Electron affinity
- Gd: 0.21 eV
- Tb: 0.13 eV